SnGe in P63/mmc, (0001) surface, 14.1 Å film, hydrogen-capped | HSEsol | computed smallest direct gap: 0.379 eV
trigonal CdCa2O3 in P-3m1, at the lattice parameters of Sr2CdO3 | DD-RSH-CAM | computed smallest direct gap: 4.108 eV
orthorhombic barium carbonate in Imm2 | DSH | computed smallest direct gap: 8.400 eV
rhombohedral SnZnPb3Te5 in R3m, at the lattice parameters of Pb3CdSnTe5 | DFT (r2SCAN) | computed smallest direct gap: 0.721 eV
orthorhombic Al3NPAs in Imm2, under uniaxial strain of +1% in the [010] direction, other dimensions fixed | hybrid DFT (HSE06) | computed smallest direct gap: 1.190 eV
Ca2AgAuO4 in C2/m | hybrid DFT (HSE06) | computed smallest direct gap: 2.777 eV | shear modulus (Hill average): 43.76 GPa | Young's modulus (Hill average): 114.7 GPa | Poisson's ratio (Hill average): 0.310 | longitudinal speed of sound in a polycrystal: 4.862 km/s | transverse speed of sound in a polycrystal: 2.550 km/s
hexagonal NaCsS in P6_3/mmc | TASK | computed smallest direct gap: 4.719 eV
orthorhombic CuCsSe in Cmcm | hybrid DFT (HSE06) | computed smallest direct gap: 2.780 eV | hole mass (harmonic mean over directions): 0.681 m_e | shear modulus (Hill average): 5.96 GPa | Young's modulus (Hill average): 15.66 GPa | Poisson's ratio (Hill average): 0.312 | longitudinal speed of sound in a polycrystal: 2.329 km/s
tetragonal ordered Sc0.75In0.25N in I4/mmm | DFT-LDA | computed smallest direct gap: 0.608 eV
BaZrO3 in P21/m, on the lattice of BaTiO3 | hybrid DFT (HSE06) | computed smallest direct gap: 4.812 eV; vs experiment: unstrained BaZrO3 (cubic perovskite, Pm-3m): smallest direct gap 5.3 eV (Γ-Γ)
rock-salt barium monoxide, -2.4% biaxial strain parallel to (001) | hybrid DFT (HSE06) | computed smallest direct gap: 3.052 eV; vs experiment: unstrained BaO (NaCl type, Fm-3m): smallest direct gap 3.98 eV (single crystal, 2 K, direct gap at X point)
tetragonal carbon dioxide in P4_2/mnm, at 6 GPa | r2SCANh | computed smallest direct gap: 8.930 eV
monoclinic Ba2Cs2STe2 in C2/m | DFT (PBEsol) | computed smallest direct gap: 2.050 eV
tetragonal HfSr2Se4 in I4/mmm | GLLB-SC | computed smallest direct gap: 1.400 eV
rhombohedral Y2CBr2 in R-3m | PBE0 | computed smallest direct gap: 2.333 eV
C3H12TlN in R3m, at 3 GPa | GW (G0W0@PBEsol) | computed smallest direct gap: 6.708 eV
KYS2 in P63/mmc | DFT (PBEsol) | computed smallest direct gap: 2.878 eV
cubic SnC2N4 in Pn-3m | hybrid DFT (HSE06) | computed smallest direct gap: 5.177 eV
CuNb3O8 in C2/c | r2SCAN+D3(BJ) | computed smallest direct gap: 0.784 eV; vs experiment: CuNb3O8 (P21/c): smallest direct gap 1.45 eV (powder, optical absorption edge)
monoclinic ordered Sr0.2Ca0.8S in C2/m, (1 0 0) surface plane, 11.6 Å thick film | HISS | computed smallest direct gap: 2.541 eV
rhombohedral ordered GaP0.8As0.2 in R3m, at the lattice parameters of Ga5P4Sb | MS0 (remark: doubtful: the cell isn't fully relaxed) | computed smallest direct gap: 1.457 eV; vs experiment: GaP0.8As0.2 (alloy, F-43m): smallest direct gap 2.44 eV (polycrystal, 1e+17 carriers per cm³, 300 K, electroreflectance)
In4GaN5 in I-4, +1.2% biaxial strain in the (001) plane | hybrid DFT (HSE06) | computed smallest direct gap: 0.793 eV | energy relative to the unstrained cell: 2.141 meV/atom | mean in-plane stress, positive in tension: 1.941 GPa; vs experiment: Ga0.2In0.8N (alloy, P63mc): band gap 0.98 eV (film, 10 K, photoluminescence)
monoclinic As7PS12 in Pm, at the lattice parameters of Sb7PS12 | HSE06+D3 | computed smallest direct gap: 1.474 eV
Bi2CuAgO4 in P-6m2 | evGW0@r2SCAN | computed smallest direct gap: 2.186 eV